First-principles data

At the GGA-PBE level, antifluorite K2Se in Fm-3m (at 1 GPa) shows a calculated smallest direct gap of 2.364 eV. According to GW (G0W0@PBE), zinc-blende CdTe (-0.5% biaxial strain in the (110) plane) has a calculated smallest direct gap of 1.461 eV. Measurements on unstrained CdTe (zincblende, F-43m) find a band gap of 1.43 eV (298 K). According to LDA, zinc-blende SiGe in F-43m (-1.6% biaxial strain in the (001) plane) has a calculated smallest direct gap of 1.708 eV. At the HSE level, cubic CsK2Sb (at 3 GPa) shows a calculated smallest direct gap of 1.959 eV. As measured, CsK2Sb (cubic, AlCu2Mn type, Fm-3m) has a band gap of 1.0 eV (p-type). At the HSE level, the (010) surface of TiO2 in Pnma (5.7 Å film) shows a calculated smallest direct gap of 5.024 eV. Experimentally, bulk TiO2 (anatase, I41/amd) has a smallest direct gap of 3.5 eV. According to GW (G0W0@PBE), CaCl2 in Fm-3m has a calculated smallest direct gap of 7.781 eV. In experiments on CaCl2 (Pnnm), the band gap is 10.5 eV (single crystal, XPS and quantum yield). At the GGA-PBE level, Sc2InAlN4 in P3m1 shows a calculated smallest direct gap of 1.657 eV. According to HSE, Ga4Se3S in P3m1 has a calculated smallest direct gap of 1.850 eV. According to PBE+D3, wurtzite BP in P63mc has a calculated smallest direct gap of 2.756 eV. In experiments on BP (F-43m), the smallest direct gap is 4.25 eV (film, photo- and electroreflectance). According to HSE06@PBE, t-ZrO2 (+2% biaxial strain in the (001) plane) has a calculated smallest direct gap of 5.768 eV. Experiment gives ZrO2 (tetragonal, P42/nmc) a smallest direct gap of 5.87 eV (film, nanostructure, 5 nm layers in Al2O3 nanolaminate, Al2O3 absorption subtracted, optical transmission and reflection). At the LDA level, wolframite InTaO4 in P2/c shows a calculated smallest direct gap of 3.936 eV. According to WC, KTaO3 in Pm-3m (+1.5% biaxial strain in the (001) plane) has a calculated smallest direct gap of 2.674 eV. In experiments on unstrained KTaO3 (Pm-3m), the smallest direct gap is 4.35 eV (single crystal, spectroscopic ellipsometry).